Computed values

compound; space group; system; functional; remark; result; experiment
ordered Ta0.5Nb0.5N; No. 44; (100) surface, 5.9 Å film; GGA-PBEsol; -; surface formation energy 3.3 J m-2; -
Zr2Ti2NbWN6; No. 156; 2 + 2 superlattice; PET-MAD-S 1.6 (machine-learned potential); -; volume per atom 11 A^3/atom; -
ordered Ga0.5Al0.5N; No. 156; -; GGA-PBEsol; without LO-TO splitting; highest phonon wavenumber at q = 0 (without LO–TO splitting) 700 1/cm; -
SrPtI6; No. 15; -; r2SCAN+rVV10; -; formation enthalpy -0.8 eV atom⁻¹; -
NaTl3Cl4; Pm-3m; -; r2SCAN+rVV10; -; magnetic moment 0.0 μ_B/atom; -
BaCdBiF; No. 129; -; r2SCAN meta-GGA; -; volume per atom 27 A^3/atom; -
antifluorite Rb2Se; Fm-3m; at 2 GPa; PET-OMat-S (machine-learned potential); -; volume per atom 40 A^3/atom; Rb2Se (Fm-3m) at ambient pressure: volume = 42.97 Å³/atom (diffraction)
KCu3Te2; No. 12; -; r2SCAN meta-GGA; -; formation enthalpy -0.4 eV atom⁻¹; -
TiNbCo6; No. 187; -; BLYP; -; density of states N(E) averaged over approximately EF ± 0.2 eV 1.087 states/eV per atom; -
PtGeS; No. 198; -; r2SCAN meta-GGA; -; volume per atom 17 A^3/atom; -
Bi(NH2)S; Immm; -; optB86b-vdW; -; volume per atom 16 A^3/atom; -
Mg2RuB2; Immm; -; r2SCAN meta-GGA; -; "shear modulus μ 98 GPa; modulus of elasticity 242 GPa"; -
K2CN2; No. 139; -; r2SCAN meta-GGA; -; magnetic moment 0.0 μ_B/atom; -
alpha-HfNI; -; orbitals: Hf I N; r2SCAN+D4; -; "exfoliation energy normalised by in-plane area 10.9 meV Å⁻²; relative Hf-s weight at the valence band edge of the isolated layer 0.0 %; contribution of hafnium d orbitals to the top of the valence band of an isolated single layer 0.0 %; relative I-s weight at the valence band edge of the isolated layer 0.0 %; I p-orbital character of the VBM in the freestanding monolayer 78 %; relative N-s weight at the valence band edge of the isolated layer 0.0 %"; -
KFe2As2; No. 139; -; r2SCAN meta-GGA; -; volume per atom 22 A^3/atom; -
TaSe2; No. 12; -; GGA-PBE; -; "mass per unit volume 7.31 g cm⁻³; decomposition energy (negative if stable) 48 meV/atom; cohesion energy 5.23 eV atom⁻¹"; TaSe2 (2H, P63/mmc): density = 8.66 g/cm³
AlP; F-43m; on the lattice of AlAs; HSE06@PBE; -; theoretical band gap Eg 2.5 eV; unstrained AlP (F-43m): band gap = 2.45 eV (300 K)
rock-salt BaTe; Fm-3m; -; GGA-PBEsol; -; "elastic tensor component C44 11.03 GPa; VRH Poisson's ratio 0.266; longitudinal wave speed cL in a polycrystal 3.270 km s⁻¹; isotropic aggregate VS 1.846 km s⁻¹; elastic-constant Debye temperature TD 175.9 K"; -
BaFeF4; No. 36; -; HSE06 hybrid DFT; -; theoretical smallest direct band-gap energy Eg,dir 4.08 eV; -
KAs3O4Cl2; No. 1; -; r2SCANh; -; volume per atom 22 A^3/atom; -
MgRuSi; No. 62; -; r2SCAN meta-GGA; -; "mass per unit volume 5.55 g cm⁻³; decomposition energy (negative if stable) -78 meV/atom; cohesion energy 4.74 eV atom⁻¹; DOS at the Fermi level 0.36 per eV per atom"; -
Bi2MgI2; No. 164; -; HSE06 with spin-orbit coupling; -; "HSE06 band gap including spin–orbit coupling 0.00 eV; topological gap (HSE06) 0.00 eV"; -
LiBeAs; No. 129; -; HSE06 hybrid DFT; -; "theoretical smallest direct band-gap energy Eg,dir 1.92 eV; theoretical energy gap including spin-orbit interaction 1.47 eV"; -
AlN; -; +1% biaxial strain in the (0001) plane; RPBE+D3(BJ); -; theoretical direct gap Eg,dir 4.276 eV; unstrained AlN (P63mc): band gap = 5.9 eV